Al2NiRh (P4/mmm, #123), fixed TiRhAl2 cell
functional: r2SCAN
density of states within about 0.2 eV of the Fermi energy: 0.356 states/eV per atom
mean Fermi velocity ⟨vF⟩: 7.627 10⁵ m/s
highest spin moment of any atom: 0.000 Bohr magnetons

LiYSe2 (R-3m)
functional: optB88-vdW
mean atomic volume: 23.2 Å^3/atom

O6Sr2TiV (P4/mmm, #123)
functional: r²SCAN+U
theoretical density: 5.26 g/cm3
energy relative to the most stable decomposition products: 9 meV per atom
Fermi-level density of states: 0.10 per eV per atom

PtIBr (Cm)
functional: r²SCAN+rVV10
theoretical density: 7.39 g/cm3
energy relative to the most stable decomposition products: 72 meV per atom
atomisation energy per atom: 3.18 eV atom⁻¹

S4VW (Pmmn, #59), free-standing 2D crystal, 2 monolayers
functional: MACE-MPA-0 (machine-learned potential)
remark: doubtful: it includes the strain energy of another functional's geometry
cleaving energy: -0.26 J/m2

Br4Li3Rb (Pmn2_1, #31)
functional: r²SCAN+rVV10
theoretical density: 3.05 g/cm3
energy relative to the most stable decomposition products: 53 meV per atom
atomisation energy per atom: 3.20 eV atom⁻¹

BaF6Ge (R-3m, #166)
functional: r²SCAN+rVV10
mean atomic volume: 13.5 Å^3/atom
expt.: volume 13.63 Å³/atom (diffraction)

InAlO3 (R3m), -1.2% biaxial strain in the (0001) plane
functional: PW91
remark: doubtful
mh* (harmonic average over directions): 1.528 m0

Mn4O7 (P-1, #2)
functional: PBEsol+DMFT at 600 K, paramagnetic
largest DMFT instantaneous on-site magnetic moment (z component): 3.96 Bohr magnetons
largest dynamically screened local magnetic moment along a single axis in the paramagnetic phase (DMFT): 3.9 Bohr magnetons
calculated energy gap of the paramagnetic state from dynamical mean-field theory: 1.5 eV

zinc-blende SZn (F-43m, #216), +4.5% [001]/[110] shear strain
functional: PBEsol
average nearest-neighbor distance: 2.306 Å
shortest S nearest-neighbour distance: 2.306 Å
maximum first-shell S–neighbour separation r_max: 2.330 Å

CdBrCl (Pnma)
functional: r2SCAN
theoretical density: 4.45 g/cm3
energy relative to the most stable decomposition products: 23 meV per atom
atomisation energy per atom: 2.43 eV atom⁻¹

Au2Br2F4Sn (Fmmm, #69)
functional: r²SCAN+rVV10
theoretical density: 6.85 g/cm3
energy relative to the most stable decomposition products: 44 meV per atom
atomisation energy per atom: 3.44 eV atom⁻¹

BeHNb (Cmcm, #63)
functional: r2SCAN
mean atomic volume: 9.3 Å^3/atom

AlYO3 (P3m1)
functional: SCAN
remark: without LO-TO splitting
ω_max(Γ): 769 cm⁻¹

rock-salt CaSe (Fm-3m)
functional: PBEsol
mean atomic volume: 25.3 Å^3/atom

zinc-blende BeTe
functional: GFN1-xTB (tight binding)
mean atomic volume: 21.4 Å^3/atom